Calculated properties

cubic WSrO3 [Pm-3m] by DFT-r2SCAN -> volume 13 Å³ per atom
Si0.3125Ge0.6875/Si on Si0.3125Ge0.6875(001) by HSE06+SOC -> electron barrier from the first layer into the second -0.621 eV, hole barrier from the first layer into the second 0.359 eV, calculated first layer's gap 0.931 eV, calculated second layer's gap 0.669 eV
orthorhombic C10H18AuClCuN4O4 [C222_1] by r2SCAN+rVV10 shifted to the HSE06 gap -> onset of direct absorption at 1 per μm 3.96 eV, calculated onset above band gap 0.00 eV, onset of direct absorption at 10 per μm 5.54 eV, direct absorption at 589 nm 0.00 per μm, efficiency of an ideal solar cell 0.5 μm thick by direct absorption 0.0 %
triclinic C28H18N4O2 [P-1] by r2SCAN+rVV10 -> electron effective mass 1.70 electron masses
monoclinic AlKSeS [C2] by WC (remark: doubtful: the cell and its end members may not have kept one structure) -> energy of mixing from KAlS2 and KAlSe2 in the C2 structure 4.409 meV/atom
trigonal Ti5Zr3Fe3Li4Na9O27 [P3] by DFT-r2SCAN -> largest atomic moment 3.53 μB, magnetisation 0.00 T, lead of parallel spins over the best other order -409.7 meV per magnetic atom
orthorhombic InZnYSe3 [Cmcm] by r2SCAN+rVV10 -> field gradient Vzz (Y) 3.05 ×10²¹ V/m², field gradient's asymmetry (Y) 0.06, field gradient Vzz (Zn) -3.13 ×10²¹ V/m², field gradient's asymmetry (Zn) 0.30, quadrupole coupling size (Zn) 9.23 MHz, highest NQR line (Zn) 2.72 MHz
PdB2O4 [I-42d] by r2SCAN0 -> volume 9 Å³ per atom; vs experimental value: volume = 9.24 Å³/atom (diffraction)
tetragonal NbWTa4 [P4/mmm] by PET-MAD-S 1.6 (machine-learned potential) -> shear modulus (Hill average) 42.96 GPa, Young's modulus (Hill average) 117.1 GPa, elastic constant C11 191.8 GPa, elastic constant C12 120.2 GPa, elastic constant C13 119.7 GPa, elastic constant C33 183.5 GPa
trigonal YbAs2O6 [P-31m] by DFT-r2SCAN -> mean Bader basin volume (Yb) 14.5 Å³, mean Bader basin volume (As) 6.2 Å³, mean Bader basin volume (O) 13.0 Å³
monoclinic Mo2O13P3 [P2_1/c] by r2SCAN+U shifted to the HSE06 gap -> calculated onset above band gap 0.08 eV, onset of direct absorption at 10 per μm 3.36 eV, direct absorption at 589 nm 0.043 per μm, efficiency of an ideal solar cell 0.5 μm thick by direct absorption 12.6 %
tetragonal IrRuYP2 [I-4m2] by DFT-r2SCAN -> interband ε2 (3 eV) 13, interband ε2 (5 eV) 11